Simulation summary

Ba$_{6}$ZnGa$_{2}$ (space group Immm) by r²SCAN -> average volume of barium atoms by Bader partitioning 41.0 Å3, average volume of zinc atoms by Bader partitioning 58.6 Å3, average volume of gallium atoms by Bader partitioning 43.8 Å3
WMoS$_{4}$ (space group P$\bar{3}$m1), Mo$_{W}$ defect, defect formation energy minimized over growth conditions by r2SCAN+rVV10 with HSE06 band edges -> formation energy E$_{f}$ of the defect with charge 0 for a Fermi level at the top of the valence band -0.06 eV
ScTaAl2 (space group Pmmm) by r²SCAN -> plasma energy 4.02 eV, square root of the mean-square Fermi velocity 4.62 ×10⁵ m/s, λ × ρ$_{0}$ 15.3 ×10⁻¹⁶ Ω m², lowest free-carrier plasma energy 3.85 eV, largest intraband plasma frequency 4.24 eV, ρ$_{0λ}$ along the best axis 15.0 ×10⁻¹⁶ Ω m²
As$_{2}$SSe$_{2}$ (space group R$\bar{3}$m) by rev-vdW-DF2 -> hole eff. mass (directional harmonic avg.) 0.235 m_e, shear modulus (VRH average) 26.77 GPa, aggregate Young's modulus Y (VRH) 65.75 GPa, C11 118.8 GPa, C12 26.70 GPa
Sr$_{2}$NF (space group Fd$\bar{3}$m) by r²SCAN -> mean Bader charge on strontium atoms 1.45 e, mean Bader charge on nitrogen atoms -1.99 e, mean Bader charge on fluorine atoms -0.91 e
La$_{3}$P$_{2}$Se (space group P$\bar{3}$m1) by r2SCAN+rVV10 -> main component V$_{zz}$ of the EFG tensor at P 0.54 ×10²¹ V/m², asymmetry parameter of the electric field gradient at P 0.00, main component V$_{zz}$ of the EFG tensor at Se -1.12 ×10²¹ V/m², asymmetry parameter of the electric field gradient at Se 0.00
NaRhZrO$_{4}$ (space group Imma), Va$_{O}$ defect, 8h site at (0, 0.05, 0.25) by r2SCAN with HSE06 band edges (remark: further charges may be stable) -> trap level E$_{t}$ − E$_{v}$ (-1/0) 1.82 eV, trap depth E$_{c}$ − E$_{t}$ (-1/0) 1.26 eV, trap level E$_{t}$ − E$_{v}$ (-2/-1) 2.43 eV, trap depth E$_{c}$ − E$_{t}$ (-2/-1) 0.65 eV
C$_{14}$H$_{12}$CdN$_{4}$OS$_{2}$ (space group C2/c) by r2SCAN+rVV10 shifted to the HSE06 gap -> n(589 nm) at 17° from c 1.74, refractive index for 589 nm light polarised parallel to the b-axis 1.91, n(589 nm) at 20° from the a axis 2.06
(30$\bar{3}$1)-oriented Al$_{3}$IrTe$_{6}$ surface (space group P$\bar{3}$1c) by r2SCAN+rVV10 -> surface energy γ 0.39 J/m²
CsCl-type GdAg by r²SCAN -> Gd 5d PDOS at E$_{F}$ (states/eV/Gd atom) 0.77, Gd 4f PDOS at E$_{F}$ (states/eV/Gd atom) 0.043, Ag 4d PDOS at E$_{F}$ (states/eV/Ag atom) 0.056
Au$_{3}$AsS$_{3}$ (space group R3c), n-type carriers by HSE06 with spin–orbit coupling -> Seebeck coefficient at 900 K and a carrier concentration of 1e+18 cm⁻³ -662 μV/K, Seebeck coefficient at 900 K and a carrier concentration of 1e+19 cm⁻³ -464 μV/K, Seebeck coefficient at 900 K and a carrier concentration of 1e+20 cm⁻³ -272 μV/K, Seebeck coefficient at 900 K and a carrier concentration of 1e+21 cm⁻³ -96 μV/K
(100)-oriented YPt$_{2}$In surface (space group P2$_{1}$/m), d$_{slab}$ = 10.5 Å by WC -> electron work function 3.36 eV
GaB$_{4}$As$_{4}$Sb (space group Imm2) by r2SCAN+SOC -> formation energy 0.03 eV atom⁻¹
Y$_{6}$SnSe$_{5}$ (space group C2/m) by r2SCAN+rVV10 -> ε″ (interband, 3 eV) 6.8, ε″ (interband, 5 eV) 6.3
Ti$_{3}$RhGe$_{2}$ (space group Immm) by r²SCAN -> theoretical E$_{gap}$ 0.00 eV
RbAg$_{2}$OsBr$_{8}$ (space group P$\bar{1}$) by r2SCAN+rVV10 -> largest spin magnetic moment in an atom-centered sphere 1.34 Bohr magnetons
CuGaGeSiAs$_{4}$ (space group I$\bar{4}$), wavelength: 193 by HSE06 with independent particles, at long wavelengths -> zero-frequency refractive index n(0) from HSE06 bands in the IPA 3.44, static birefringence Δn (HSE06, IPA) 0.010
CsRbSnTeS$_{2}$ (space group C2/m) by r2SCAN+rVV10 shifted to the HSE06 gap -> refractive index for 589 nm light polarised parallel to the b-axis 2.05, n(589 nm) at 48° from the a axis 2.19, n(589 nm) at 11° from c 2.42
Ca$_{4}$FeGa$_{3}$O$_{10}$ (space group P2$_{1}$/c) by HSE -> max. abs. magnetic moment per Fe atom (within atomic spheres) 3.99 Bohr magnetons, max. abs. magnetic moment per O atom (within atomic spheres) 0.10 Bohr magnetons
(110)-oriented GdAlO$_{3}$ surface (space group Imma), a half layer of GdO termination above O, from the bulk band edges by HSE -> E$_{vac}$ − E$_{VBM}$ 7.25 eV
PdCr$_{2}$O$_{6}$ (space group P4$_{2}$/mnm) by r2SCAN+U -> mean atomic volume 9.8 Å³ per atom
Fe6Si (space group R-3m), no spin by GGA-PBEsol -> mean atomic volume 10.2 Å³ per atom
MgWO$_{4}$ (space group I4$_{1}$/amd) by r2SCAN shifted to the HSE06 gap -> lowest photon energy with direct absorption coefficient α$_{dir}$ ≥ 1 μm⁻¹ 6.24 eV, theoretical absorption onset relative to the band gap 0.17 eV, lowest photon energy with direct absorption coefficient α$_{dir}$ ≥ 10 μm⁻¹ 6.51 eV, α$_{dir}$(589 nm) 0.00 per μm, ideal solar cell efficiency for a 0.5 μm thick absorber with direct absorption only 0.0 %
Rb2Mn3S4 (space group Ibam) by r2SCAN+rVV10 -> first-neighbor distance r(Mn–S) 2.38 Å, first-neighbor distance r(Rb–S) 3.41 Å
SrCaCdBiAs (space group Cmc2$_{1}$) by r2SCAN+rVV10 -> hole effective mass along the a axis 0.085 m_e, hole mass along the b-axis 0.40 m_e, m$_{h}$* along c 0.71 m_e
MgPb$_{4}$SSe$_{4}$ (space group R3m) by vdW-DF2 -> theoretical smallest valence-to-conduction band gap at the same k-point 1.160 eV
Sc$_{2}$InS (space group R$\bar{3}$m) by r²SCAN -> ε″ (interband, 3 eV) 9.8, ε″ (interband, 5 eV) 8.3
I4/mmm In(101) on Pm-3m Ni3Ge(111), fit 2 by r2SCAN+rVV10 -> separation work 2.16 J/m², minimum atom–atom distance between film and substrate 2.48 Å, junction contact potential -1.08 eV
inverse perovskite Ba3PbO (space group Pm-3m) by GGA-PBEsol -> formation energy -1.47 eV atom⁻¹
Sb2Se3 (space group C2/m), (201) surface, ending in Se over Se, Sb, Sb and Se, from the bulk band edges by r2SCAN+rVV10 -> E$_{vac}$ − E$_{VBM}$ 5.37 eV [observed: Sb2Se3 (orthorhombic, Pbnm setting, Pnma): surface ionisation energy = 5.13 eV ((100) face, XPS valence band edge and secondary electron cut-off)]
Sr$_{5}$(BO$_{3}$)$_{3}$F (space group Pnma), neutral Va$_{O}$ defect, 8d (0.22, 0.04, 0.6), O-rich chemical potentials by r²SCAN -> unrelaxed defect formation energy 6.59 eV, net moment change 0.0 Bohr magnetons
YB$_{3}$O$_{6}$ (space group Pbcn) by r2SCAN+rVV10 -> total magnetic moment per atom 0.00 μ_B/atom